Computed values

- FrYTe2 in P6_3/mmc: DFT-HSE06 calculated E_gap 2.05 eV
- SrGdAuTe3 in Cmcm: DFT-HSE06 calculated E_gap 1.17 eV
- Cs2PdBi2 in Cmcm: DFT-HSE06 calculated E_gap 1.02 eV
- Li2O2 in P-6m2: DFT-HSE06 calculated E_gap 3.88 eV [experiment: Li2O2 (P63/mmc): optical gap 3.0 eV (powder, 295 K, UV/Vis diffuse reflectance)]
- CaGeO4 in P1: DFT-r2SCAN calculated E_gap 1.31 eV
- AgPb2Cl5 in C2/c: DFT-HSE06 calculated E_gap 3.51 eV
- MnIrSb6 in C2/m: r2SCAN+rVV10 calculated E_gap 0.00 eV
- CaBiOsO6 in P-31c: DFT-r2SCAN calculated E_gap 0.00 eV
- La3Au3BiSb3 in C2: DFT-HSE06 calculated E_gap 0.85 eV
- germanium disulfide in I-42d, -3% axial strain in the [001] direction: RS-DDH calculated E_gap 4.13 eV [experiment: unstrained GeS2 (phase not stated): band gap 3.4 eV]
- Li2SrSnTe2Se2 in Fmm2: DFT-HSE06 calculated E_gap 1.89 eV
- silver selenide in P-3m1: LDA (VWN) calculated E_gap 0.00 eV [experiment: Ag2Se (β, orthorhombic, P212121): band gap 0.15 eV (bulk)]